{"formula": "PbCdSnS3", "sg": "P3m1", "case": "(11-20) surface, 6.0 Å film", "xc": "MS0", "calculated minimum direct energy gap [eV]": 0.787}
{"formula": "MgZn3Se2Te2", "sg": "No. 156", "case": "-3.6% (0001) biaxial strain", "xc": "PBEsol0", "calculated minimum direct energy gap [eV]": 2.091}
{"formula": "Sr2AsF", "sg": "No. 166", "xc": "LDA", "calculated minimum direct energy gap [eV]": 0.822}
{"formula": "LaScIn2O6", "sg": "No. 148", "case": "-1.6% uniaxial strain parallel to [11-20]", "xc": "PBEsol", "calculated minimum direct energy gap [eV]": 2.921}
{"formula": "magnesium hafnate (MgHfO3)", "sg": "No. 63", "xc": "r²SCAN", "calculated minimum direct energy gap [eV]": 4.229}
{"formula": "HfSnPt2Se8", "sg": "P2/m", "xc": "HSE06@PBE", "calculated minimum direct energy gap [eV]": 1.378}
{"formula": "phosphorus trifluoride (PF3)", "sg": "No. 173", "case": "at 1 gigapascals", "xc": "HSE06+D3(BJ)", "calculated minimum direct energy gap [eV]": 7.522}
{"formula": "Ge2Sn4Se5Te", "sg": "No. 156", "case": "+1.5% shear, axes [1-100] and [11-20]", "xc": "N12", "calculated minimum direct energy gap [eV]": 0.278}
{"formula": "NaTl2AlF6", "sg": "No. 225", "xc": "HSEsol+SOC", "calculated minimum direct energy gap [eV]": 5.354}
{"formula": "HgSnS", "sg": "No. 156", "case": "(11-20) surface plane, d_slab = 3.9 Å", "xc": "HSE06", "calculated minimum direct energy gap [eV]": 1.937}
{"formula": "ZnB2O4", "sg": "C2/c", "xc": "vdW-DF2", "calculated minimum direct energy gap [eV]": 4.196}
{"formula": "Cs2RbKCd4P4", "sg": "No. 12", "xc": "HSE12s", "calculated minimum direct energy gap [eV]": 0.988}
{"formula": "PbSiO3", "sg": "Pm-3m", "case": "-4.5% biaxial strain in the (001) plane", "xc": "r²SCAN", "calculated minimum direct energy gap [eV]": 2.963}
{"formula": "Al3NPAs", "sg": "No. 156", "case": "-0.5% (11-20) biaxial strain", "xc": "HSE12", "calculated minimum direct energy gap [eV]": 0.479, "total energy per atom referenced to zero strain [meV atom⁻¹]": 0.757, "mean in-plane normal stress in the tension-positive convention [GPa]": -1.262}
{"formula": "Na2PH", "sg": "No. 107", "xc": "PBEsol", "calculated minimum direct energy gap [eV]": 1.306}
{"formula": "ZrSnS4", "sg": "No. 115", "case": "-3% uniaxial strain parallel to [001]", "xc": "HSE06", "calculated minimum direct energy gap [eV]": 1.891, "total energy per atom referenced to zero strain [meV atom⁻¹]": 3.381, "stress along the uniaxial loading direction (positive for tension) [GPa]": -1.443}
{"formula": "CaSnF6", "sg": "No. 225", "xc": "LAK", "calculated minimum direct energy gap [eV]": 6.508}
{"formula": "SnGeBi2Se5", "sg": "R3m", "xc": "LC-ωPBE", "calculated minimum direct energy gap [eV]": 3.329}
{"formula": "Cd3Hg3S4Se2", "sg": "No. 156", "xc": "r²SCAN", "remark": "doubtful: the gap is so narrow that the bands may be crossed or inverted", "calculated minimum direct energy gap [eV]": 0.082}
{"formula": "CuInSnTe4", "sg": "No. 82", "xc": "GW (G₀W₀@HSE06)", "calculated minimum direct energy gap [eV]": 1.390}
{"formula": "Sn4SO7", "sg": "No. 146", "xc": "PBEsol", "remark": "doubtful: the gap is so narrow that the bands may be crossed or inverted", "calculated minimum direct energy gap [eV]": 0.374}
{"formula": "GeSi3", "sg": "R3m", "xc": "rSCAN", "calculated minimum direct energy gap [eV]": 1.436}
{"formula": "Ca2Al2Te5", "sg": "No. 164", "xc": "r2SCAN+D3(BJ)", "calculated minimum direct energy gap [eV]": 0.828}
{"formula": "Cs2PbZn2S4", "sg": "No. 12", "case": "+0.8% (001) biaxial strain", "xc": "HSE06", "calculated minimum direct energy gap [eV]": 2.609, "median optical excitation energy [eV]": 6.199}
{"formula": "AgBSe2", "sg": "No. 122", "xc": "HISS", "calculated minimum direct energy gap [eV]": 2.965}
{"formula": "gamma-GaSe", "sg": "R3m", "case": "+2.4% uniaxial strain along [1-100]", "xc": "rev-vdW-DF2", "calculated minimum direct energy gap [eV]": 0.427, "measured": "unstrained GaSe (R3m): band gap = 2.0 eV"}
{"formula": "KAuCdSe2", "sg": "P2/c", "xc": "N12-SX", "calculated minimum direct energy gap [eV]": 3.039}
{"formula": "Sn2BiNbO6", "sg": "No. 146", "xc": "HSE06", "calculated minimum direct energy gap [eV]": 3.226, "directional harmonic mean hole mass ⟨1/m_h*⟩⁻¹ [m_0]": 0.575}
{"formula": "Ba2MgH6", "sg": "No. 164", "case": "using the Sr2MgH6 cell parameters", "xc": "DSH", "calculated minimum direct energy gap [eV]": 4.455}
{"formula": "Cs4CdIn2Cl12", "sg": "No. 166", "xc": "B3LYP", "calculated minimum direct energy gap [eV]": 3.436}
{"formula": "H8NC3Cl", "sg": "No. 14", "case": "+2.4% uniaxial strain parallel to [010]", "xc": "DD-RSH-CAM", "calculated minimum direct energy gap [eV]": 9.484}
{"formula": "NaLi2F3", "sg": "I4/mmm", "xc": "DD-r2SCANH", "calculated minimum direct energy gap [eV]": 12.43}